| compound | space group | case | functional | remark | result | lab value |
|---|---|---|---|---|---|---|
| Ti7Te12 | P-1 | - | HSE06 hybrid DFT | - | computed energy band gap 0.00 eV | - |
| BaCaIn2Rh4 | No. 10 | +3.6% biaxial (001) strain at constant perpendicular cell length | r2SCAN meta-GGA | - | density of states within about 0.2 eV of the Fermi energy 0.728 states/eV per atom; average in-plane normal stress (+ tensile, − compressive) 4.817 GPa | - |
| GaNi3Y2 | No. 194 | - | r2SCAN meta-GGA | - | bulk modulus B 116 GPa | - |
| CaO6Sc2V | No. 1 | at T = 600 K | r²SCAN+U | - | frequency at 50% cumulative lattice thermal conductivity 70 cm⁻¹; frequency at 90% cumulative lattice thermal conductivity 214 cm⁻¹ | - |
| Cu2Na4O3 | No. 63 | temperature: 300 | Boltzmann equation in PET-MAD, on a structure that the potential relaxed and DFT didn't | - | MLIP-BTE ⟨κ_lat⟩ at 300 K 3.70 W m⁻¹ K⁻¹; lattice thermal conductivity along the most conductive direction at 300 K from the Boltzmann transport equation with a machine-learned potential 4.24 W m⁻¹ K⁻¹; lattice thermal conductivity along the least conductive direction at 300 K (BTE, machine-learned potential) 3.27 W m⁻¹ K⁻¹; lattice thermal conductivity anisotropy ratio κ_max/κ_min at 300 K (BTE, machine-learned potential) 1.30; directionally averaged lattice thermal conductivity κ_L of the isotopically pure crystal at 300 K from the phonon BTE with an ML potential 3.71 W m⁻¹ K⁻¹; average phonon linewidth-to-frequency ratio at 300 K from the Boltzmann transport equation with a machine-learned interatomic potential 3.07 % | - |
| As2Au3Rb3 | No. 166 | - | r²SCAN+rVV10 | - | hull distance 0.0 meV/atom; cohesive energy 3.05 eV/atom; mass density 7.09 g/cc; formation energy with SOC -0.538 eV/atom | - |
| Ag4ScTi3 | No. 107 | in the unit cell of Zr3ScAg4 | DFT (PBEsol) | - | softest optical mode frequency at q = 0 (negative if unstable) 54.13 cm⁻¹ | - |
| B4Ca2Ir4Rh | No. 69 | - | r2SCAN meta-GGA | - | C44 87.1 GPa; C55 102 GPa; C66 83.7 GPa | - |
| Cl4HgSnTl2 | No. 12 | - | r²SCAN+rVV10 | - | hull distance 57 meV/atom; cohesive energy 2.79 eV/atom; mass density 6.22 g/cc; formation energy with SOC -0.966 eV/atom | - |
| Ta2WCO2 | Amm2 | - | PET-MAD-S 1.6 (machine-learned potential) | - | softest optical mode frequency at q = 0 (negative if unstable) -63.66 cm⁻¹ | - |
| chromium tantalate | No. 109 | - | r²SCAN+U | - | modulus of elasticity in shear 115 GPa; modulus of elasticity in tension 296 GPa | CrTaO4 (alloy, P42/mnm): shear modulus = 107 GPa, Young's modulus = 268 GPa |
| Ag2LaMg10 | No. 69 | - | r2SCAN meta-GGA | - | bulk modulus B 47 GPa | - |
| TiPd7 | I4/mmm | - | DFT (PBEsol) | - | elastic stiffness constant C33 267.6 GPa; elastic stiffness constant C44 105.9 GPa; isotropic Poisson ratio (VRH) 0.337; isotropic aggregate V_P 5.170 km s⁻¹; polycrystalline shear wave velocity 2.567 km s⁻¹; Debye temperature derived from elastic moduli 351.6 K | - |
| junction between AlAs1−xSbx (x = 0.0625) and GaP1−xSbx (x = 0.625), strained to GaAs (001) | - | - | HSE06 + SOC | - | conduction band step from the first layer to the second layer 0.216 eV; valence band step from the second layer to the first layer -1.075 eV; computed energy gap of the first layer 1.778 eV; computed energy gap of the second layer 0.919 eV | - |
| AgBi4S7 | No. 8 | - | r²SCAN+rVV10 | - | mean atomic volume 24.5 Å³ per atom | - |
| amorphous Se52As29Sb10In9 | - | - | r²SCAN+rVV10 | a learned potential made the glass | constant-volume specific heat (harmonic approximation, 500 K) 0.288 kJ/(kg K); constant-volume specific heat (harmonic approximation, 600 K) 0.289 kJ/(kg K) | - |
| zinc selenite | No. 14 | at T = 600 K | r2SCAN meta-GGA | - | median speed of the phonons responsible for heat conduction along the hardest heat-flow direction 1.3 km s⁻¹; median relaxation time of heat-carrying phonons along the lowest-κ direction 5.8 ps | - |
| chalcopyrite silver gallium sulfide | No. 122 | europium dopant on a silver site (Eu_Ag), optimal growth conditions for forming the defect | r²SCAN with HSE06 band edges | further charges may be stable | defect formation energy at the valence band maximum (q = +2) 0.22 eV; defect formation energy at the valence band maximum (q = +1) 0.07 eV | - |
| CsTe2Ti | No. 15 | - | r²SCAN+rVV10 | - | max. atomic spin moment m_s 0.960 Bohr magnetons | - |
| Pb6STe5(10-10) surface | No. 164 | 7.8 Å thick film | DFT (PBEsol) | - | surface EA 4.21 eV | - |
| double perovskite CaO6Sr2Te | - | - | r2SCAN meta-GGA | - | average Sr Bader charge 1.63 e; average Ca Bader charge 1.58 e; average Te Bader charge 3.43 e; average O Bader charge -1.38 e | - |
| CrRuSb6 | C2/m | - | r²SCAN+rVV10 | - | average Cr Bader charge 0.72 e; average Ru Bader charge -0.48 e; average Sb Bader charge -0.04 e | - |
| BaCo2Zr | No. 123 | - | MACE-MPA-0 (machine-learned potential) | - | elastic stiffness constant C44 23.48 GPa; isotropic Poisson ratio (VRH) 0.292; isotropic aggregate V_P 4.085 km s⁻¹; polycrystalline shear wave velocity 2.215 km s⁻¹; Debye temperature derived from elastic moduli 265.5 K | - |
| MnO9Sr3Ti2 | No. 164 | - | r²SCAN+U | - | per-axis rms displacement of Sr atoms from equilibrium at 298 K 0.077 Å; per-axis rms displacement of Mn atoms from equilibrium at 298 K 0.049 Å; per-axis rms displacement of Ti atoms from equilibrium at 298 K 0.058 Å; per-axis rms displacement of O atoms from equilibrium at 298 K 0.084 Å | - |
| O3-type sodium cobalt oxide | - | -1% [1-100] uniaxial strain | PET-OMat-S (machine-learned potential) | - | elastic strain energy 0.808 meV/atom; stress along the uniaxial loading direction (positive for tension) -2.692 GPa | - |
| IrPtSn4 | No. 123 | -0.8% (001) biaxial strain | r2SCAN meta-GGA | - | out-of-plane strain normal to (001) 1.055 % | - |
| AlPt3 | No. 225 | - | optPBE-vdW | - | softest optical mode frequency at q = 0 (negative if unstable) 68.65 cm⁻¹ | - |
| Cs2PbCl6 (111) [Fm-3m] on top of SrMg2As2 (0001) [P-3m1] | - | - | r²SCAN+rVV10 | - | work of separation 0.99 J/m2; shortest nearest-neighbor distance across the interface 2.32 Å; interface dipole Δ 2.42 eV | - |
| manganese(II) iodide | No. 164 | - | r²SCAN+U+rVV10 | - | modulus of elasticity in shear 10.8 GPa; modulus of elasticity in tension 27.2 GPa; Poisson's ratio ν 0.26; mass density 5.04 g/cc; bulk modulus under hydrostatic loading 17.5 GPa; A_U 1.9 | density = 5.04 g/cm³ (CdI2 type, from neutron lattice constants) |
| Sr2IrO4 | I4/mmm | - | r2SCAN meta-GGA | - | magnetic moment per atom 0.13 μB per atom | Sr2IrO4 (I41/acd): saturation moment per atom = 0.0071 μB (polycrystal, 5 K, weak ferromagnet, moment at 70 kOe, vibrating sample magnetometer) |
| Au4CaGe | No. 51 | - | r2SCAN meta-GGA | - | plasma energy 4.24 eV; RMS Fermi velocity 6.40 ×10⁵ m/s; resistivity–mean free path product (ρλ) 18.4 ×10⁻¹⁶ Ω m²; ħω_p,min 3.03 eV; largest intraband plasma frequency 4.74 eV; ρ_0λ along the best axis 14.9 ×10⁻¹⁶ Ω m² | - |
| CaTe2 | No. 140 | - | r²SCAN+rVV10 | - | V_zz at the Ca nucleus 0.25 ×10²¹ V/m²; quadrupole asymmetry parameter for calcium 0.00; magnitude of the Ca quadrupole coupling constant 0.251 MHz; maximum calcium nuclear quadrupole resonance (NQR) frequency 0.054 MHz; V_zz at the Te nucleus 73.3 ×10²¹ V/m²; quadrupole asymmetry parameter for tellurium 0.17 | - |